Simulation summary

[r²SCAN+D3(BJ)] C6H11NO2 (Pna21), at 4 GPa: volume = 7 Å³ per atom
[r²SCAN+rVV10] KBaCuBr4 (P21/m): volume = 31 Å³ per atom
[r²SCAN+rVV10] LiHgNpCl6 (P312): volume = 25 Å³ per atom
[PBEsol] Sn3Cu2AgS8 (R-3m): volume = 21 Å³ per atom
[r²SCAN+rVV10] C3H13CaO11P (P21): volume = 9 Å³ per atom [measured: volume 9.31 Å³/atom (85 K, diffraction)]
[PET-OMat-S (machine-learned potential)] MnBi2O6 (P-31m) (remark: not the ground state): volume = 14 Å³ per atom
[r2SCAN] SrCaNi8Sn4 (I422): volume = 17 Å³ per atom
[PBEsol] In3Ga5Sb5As3 (Pmm2): volume = 28 Å³ per atom
[MACE-MPA-0 (machine-learned potential)] Fe2CrCSn (P4/mmm): volume = 12 Å³ per atom
[GFN1-xTB (tight binding)] GeBi4Te7 (P-3m1), -2% biaxial strain in the (0001) plane: volume = 29 Å³ per atom
[r2SCAN] K3TiCl6 (R-3): volume = 29 Å³ per atom
[PET-MAD-S 1.6+D3(BJ) (machine-learned potential)] c-In2O3: volume = 13 Å³ per atom [measured: volume 12.94 Å³/atom (diffraction)]
[rVV10] C9H5N (P-1): volume = 11 Å³ per atom [measured: volume 11.28 Å³/atom (120 K, diffraction)]
[r2SCAN] LaGe (Cmcm): volume = 27 Å³ per atom
[HSE06+D3] CBrAs (R3m): volume = 34 Å³ per atom
[r²SCAN+U+rVV10] Rb3TiBr6 (P21/c): volume = 35 Å³ per atom
[r²SCAN+rVV10] Sr3WO6 (P21/c): volume = 15 Å³ per atom
[rVV10] TaNbPt2S6Se2 (Cm), -3% biaxial strain in the (001) plane: volume = 20 Å³ per atom
[r2SCAN] Tm3Co2Ge4 (C2/m): volume = 18 Å³ per atom
[r²SCAN+rVV10] GaB4As5 (I-4): volume = 15 Å³ per atom
[r²SCAN+U] Li4Zn(AsO4)2 (P21/c): volume = 12 Å³ per atom
[r2SCAN] Rh5Ga2Ge (Pbam): volume = 14 Å³ per atom
[r2SCAN] HfN (P-62m), -3% biaxial strain in the (0001) plane: volume = 12 Å³ per atom [measured: unstrained HfN (Fm-3m): volume 11.53 Å³/atom (diffraction)]
[r²SCAN+U] CuMn7(PO4)12 (P1): volume = 11 Å³ per atom
[MACE-MPA-0 (machine-learned potential)] Ga3Al5P7As (R3m): volume = 21 Å³ per atom
[PET-OMat-S (machine-learned potential)] TiZrBi (I4/mmm): volume = 23 Å³ per atom
[HSE06] KYO2 (P63/mmc): volume = 16 Å³ per atom
[PBEsol] K2Te (Fm-3m): volume = 44 Å³ per atom [measured: volume 46.50 Å³/atom (diffraction)]
[r2SCAN] NH4La(SO4)2 (P21/m): volume = 11 Å³ per atom
[r2SCAN] V2IrCu (P4/mmm): volume = 13 Å³ per atom
[r2SCAN] Ta4MoMn (P4/mmm): volume = 16 Å³ per atom
[r2SCAN] Ca2La3Pd2 (C2/m): volume = 32 Å³ per atom